DFT results

Calculations on YTlSe2 [R-3m] (on the lattice of ScTlSe2) with PET-OMat-S (machine-learned potential) yield a C44 of 35.87 GPa, a Hill-averaged Poisson ratio of 0.282, a longitudinal sound velocity vl (polycrystalline) of 3.723 km/s, a vt (polycrystal) of 2.052 km/s and an elastic-constant Debye temperature TD of 228.1 K.
Calculations on Ni₆GeSi₂ [P6̄2m] with SevenNet-0 (machine-learned potential) yield a C44 of 68.36 GPa, a Hill-averaged Poisson ratio of 0.392, a longitudinal sound velocity vl (polycrystalline) of 5.584 km/s, a vt (polycrystal) of 2.358 km/s and an elastic-constant Debye temperature TD of 351.7 K.
With hybrid DFT (HSE06), we obtain for MgRh₂CoC [P4/mmm] (remark: doubtful: the run may have ended in a false, metastable or unconverged electronic or spin state) a C44 of -61.70 GPa.
Calculations on Sc₂InN₃ [P3̄m1] with PET-OMAD-S (machine-learned potential) yield a C44 of 93.63 GPa, a Hill-averaged Poisson ratio of 0.256, a longitudinal sound velocity vl (polycrystalline) of 7.710 km/s, a vt (polycrystal) of 4.416 km/s and an elastic-constant Debye temperature TD of 645.0 K.
With PET-OMat-S (machine-learned potential), we obtain for V₅MoFe₄ [P4/mmm] a C44 of 65.51 GPa, a Hill-averaged Poisson ratio of 0.346, a longitudinal sound velocity vl (polycrystalline) of 6.151 km/s, a vt (polycrystal) of 2.986 km/s and an elastic-constant Debye temperature TD of 430.6 K.
Calculations on MgTaRu₂ [Fm3̄m] with DFT (r2SCAN) yield a C44 of 94.30 GPa, a Hill-averaged Poisson ratio of 0.303, a longitudinal sound velocity vl (polycrystalline) of 5.542 km/s, a vt (polycrystal) of 2.944 km/s and an elastic-constant Debye temperature TD of 396.5 K.
Calculations on AgZn₂AlS₄ [I4̄2m] with PET-MAD-S 1.6 (machine-learned potential) yield a C44 of 35.58 GPa, a frequency of the highest optical mode at Γ in the computed cell of 435.9 cm-1, a Hill-averaged Poisson ratio of 0.337, a longitudinal sound velocity vl (polycrystalline) of 5.105 km/s, a vt (polycrystal) of 2.534 km/s and an elastic-constant Debye temperature TD of 309.8 K.
Calculations on LaTiAl2O6 [P4/mmm] with SevenNet-0 (machine-learned potential) yield a C44 of 74.18 GPa, a Hill-averaged Poisson ratio of 0.320, a longitudinal sound velocity vl (polycrystalline) of 7.884 km/s, a vt (polycrystal) of 4.057 km/s and an elastic-constant Debye temperature TD of 622.9 K.
With MACE-MPA-0 (machine-learned potential), we obtain for CsNaMoCl₆ [P312] a C44 of 5.41 GPa, a Hill-averaged Poisson ratio of 0.360, a longitudinal sound velocity vl (polycrystalline) of 2.476 km/s, a vt (polycrystal) of 1.156 km/s and an elastic-constant Debye temperature TD of 117.8 K.
Calculations on HoSb2O4Cl [P4/mmm] with SevenNet-0 (machine-learned potential) yield a C44 of 12.66 GPa, a Hill-averaged Poisson ratio of 0.316, a longitudinal sound velocity vl (polycrystalline) of 4.128 km/s, a vt (polycrystal) of 2.141 km/s and an elastic-constant Debye temperature TD of 283.5 K.
Calculations on Pd2CoNiGe2 [P-4m2] with MACE-MPA-0 (machine-learned potential) yield a C44 of 39.13 GPa and a Hill-averaged Poisson ratio of 0.385.
Calculations on Hf₃Zr₃GeSi₂ [P6̄2m] (on the lattice of Hf3Ti3GeSi2) with PET-OMat-S (machine-learned potential) yield a C44 of 94.08 GPa, a Hill-averaged Poisson ratio of 0.344, a longitudinal sound velocity vl (polycrystalline) of 5.417 km/s, a vt (polycrystal) of 2.643 km/s and an elastic-constant Debye temperature TD of 340.7 K.
Calculations on CdHg₂Zn₂Se₅ [I4̄m2] with DFT (PBEsol) yield a C44 of 26.04 GPa, a Hill-averaged Poisson ratio of 0.351, a longitudinal sound velocity vl (polycrystalline) of 3.494 km/s, a vt (polycrystal) of 1.672 km/s and an elastic-constant Debye temperature TD of 189.1 K.
With MEAM (force field), we obtain for Fe₃Ni₅ [R3̄m] a C44 of 57.35 GPa, a Hill-averaged Poisson ratio of 0.325, a longitudinal sound velocity vl (polycrystalline) of 5.742 km/s, a vt (polycrystal) of 2.927 km/s and an elastic-constant Debye temperature TD of 434.7 K.
With PET-MAD-S 1.6 (machine-learned potential), we obtain for MgHgSi₂Sb₄ [I4̄] a C44 of 28.96 GPa, a Hill-averaged Poisson ratio of 0.301, a longitudinal sound velocity vl (polycrystalline) of 3.804 km/s, a vt (polycrystal) of 2.028 km/s and an elastic-constant Debye temperature TD of 216.6 K.
Calculations on InGa6P5As2 [R3m] with GFN1-xTB (tight binding) yield a C44 of 29.28 GPa, a Hill-averaged Poisson ratio of 0.282, a hardness (Vickers, empirical estimate) of 5.097 GPa, a longitudinal sound velocity vl (polycrystalline) of 5.085 km/s, a vt (polycrystal) of 2.803 km/s and an elastic-constant Debye temperature TD of 326.4 K.
Calculations on TiNi₅P [P4/mmm] with PET-OMat-S (machine-learned potential) yield a C44 of 92.47 GPa, a Hill-averaged Poisson ratio of 0.315, a longitudinal sound velocity vl (polycrystalline) of 6.231 km/s, a vt (polycrystal) of 3.239 km/s and an elastic-constant Debye temperature TD of 474.3 K.
With HISS, we obtain for Mn₂AlIn [P4/mmm] (remark: doubtful) a C44 of 21.67 GPa, a Hill-averaged Poisson ratio of 0.285, a longitudinal sound velocity vl (polycrystalline) of 4.355 km/s, a vt (polycrystal) of 2.386 km/s and an elastic-constant Debye temperature TD of 299.2 K.
Calculations on Fe [Fm-3m] (at 2.5 GPa) with DFT-LDA (remark: doubtful) yield a C44 of 283.5 GPa, a Hill-averaged Poisson ratio of 0.260, a longitudinal sound velocity vl (polycrystalline) of 8.031 km/s, a vt (polycrystal) of 4.572 km/s and an elastic-constant Debye temperature TD of 713.0 K. Experiment gives Fe (Im-3m) at ambient pressure a longitudinal speed of sound of 5.85 km/s (polycrystal, 293 K) and a transverse speed of sound of 3.26 km/s (polycrystal). Experiment gives Fe (phase not stated) at ambient pressure a Debye temperature of 470 K (mostly from low-temperature calorimetry). Experiment gives Fe (α, bcc, Im-3m) at ambient pressure a Poisson's ratio of 0.29.
With MACE-MPA-0 (machine-learned potential), we obtain for AgCu8 [I4/mmm] a C44 of 71.49 GPa, a Hill-averaged Poisson ratio of 0.341, a longitudinal sound velocity vl (polycrystalline) of 4.541 km/s, a vt (polycrystal) of 2.232 km/s and an elastic-constant Debye temperature TD of 319.5 K.
With SevenNet-0 (machine-learned potential), we obtain for Au₃Ag [I4/mmm] a C44 of 9.70 GPa, a Hill-averaged Poisson ratio of 0.461, a longitudinal sound velocity vl (polycrystalline) of 2.901 km/s, a vt (polycrystal) of 0.780 km/s and an elastic-constant Debye temperature TD of 100.9 K.
With DFT (r2SCAN), we obtain for SrZnBiSb [I4/mmm] a C44 of 19.81 GPa, a Hill-averaged Poisson ratio of 0.266, a longitudinal sound velocity vl (polycrystalline) of 3.164 km/s, a vt (polycrystal) of 1.787 km/s and an elastic-constant Debye temperature TD of 192.4 K.
Calculations on NbRu₃Co₂Al₄ [P4mm] with MACE-MPA-0 (machine-learned potential) yield a C44 of 100.8 GPa, a Hill-averaged Poisson ratio of 0.277, a longitudinal sound velocity vl (polycrystalline) of 6.476 km/s, a vt (polycrystal) of 3.599 km/s and an elastic-constant Debye temperature TD of 500.9 K.
Calculations on CaIn₂As₂ [R3̄m] with DFT (PBEsol) yield a C44 of 27.95 GPa, a Hill-averaged Poisson ratio of 0.252, a longitudinal sound velocity vl (polycrystalline) of 4.166 km/s, a vt (polycrystal) of 2.398 km/s and an elastic-constant Debye temperature TD of 266.3 K.
Calculations on AgZr4InC2 [P-6m2] with PET-MAD-S 1.6 (machine-learned potential) yield a C44 of 32.87 GPa, a Hill-averaged Poisson ratio of 0.288, a longitudinal sound velocity vl (polycrystalline) of 5.047 km/s, a vt (polycrystal) of 2.754 km/s and an elastic-constant Debye temperature TD of 349.6 K.
With PET-OMAD-S (machine-learned potential), we obtain for In₂Ga₂AlAs₅ [I4̄m2] a C44 of 38.88 GPa, a Hill-averaged Poisson ratio of 0.286, a hardness (Vickers, empirical estimate) of 4.492 GPa, a longitudinal sound velocity vl (polycrystalline) of 4.393 km/s, a vt (polycrystal) of 2.404 km/s and an elastic-constant Debye temperature TD of 273.4 K.
With PET-OMat-S (machine-learned potential), we obtain for Rh₂PtAl₄ [R3̄m] a C44 of 69.73 GPa, a Hill-averaged Poisson ratio of 0.299, a longitudinal sound velocity vl (polycrystalline) of 5.669 km/s, a vt (polycrystal) of 3.036 km/s and an elastic-constant Debye temperature TD of 408.4 K.
Calculations on Ta₂TiSiC₄ [P3m1] (P3m1 order with 30% unlike pairs) with MACE-MPA-0 (machine-learned potential) yield a C44 of 49.51 GPa, a frequency of the highest optical mode at Γ in the computed cell of 583.5 cm-1, a relative energy vs. the P3m1 ordering with 40% heteroatomic pairs of 10.97 meV/atom, a Hill-averaged Poisson ratio of 0.342, a longitudinal sound velocity vl (polycrystalline) of 5.722 km/s and a vt (polycrystal) of 2.804 km/s.
With PET-OMat-S (machine-learned potential), we obtain for Sc₂CrCo₉ [P4/mmm] a C44 of 86.84 GPa, a Hill-averaged Poisson ratio of 0.297, a longitudinal sound velocity vl (polycrystalline) of 5.106 km/s, a vt (polycrystal) of 2.743 km/s and an elastic-constant Debye temperature TD of 398.4 K.
With hybrid DFT (HSE06), we obtain for β1-trinickel silicide a C44 of 140.9 GPa, a Hill-averaged Poisson ratio of 0.296, a longitudinal sound velocity vl (polycrystalline) of 6.841 km/s, a vt (polycrystal) of 3.680 km/s and an elastic-constant Debye temperature TD of 561.1 K.
Calculations on ZrAlNi6 [P4/mmm] with MACE-MPA-0 (machine-learned potential) yield a C44 of 110.3 GPa, a Hill-averaged Poisson ratio of 0.303, a longitudinal sound velocity vl (polycrystalline) of 5.961 km/s, a vt (polycrystal) of 3.167 km/s and an elastic-constant Debye temperature TD of 455.4 K.
Calculations on IrRhNi₄Al₆ [I4mm] with PET-OMat-S (machine-learned potential) yield a C44 of 116.8 GPa, a Hill-averaged Poisson ratio of 0.344, a longitudinal sound velocity vl (polycrystalline) of 5.775 km/s, a vt (polycrystal) of 2.816 km/s and an elastic-constant Debye temperature TD of 404.0 K.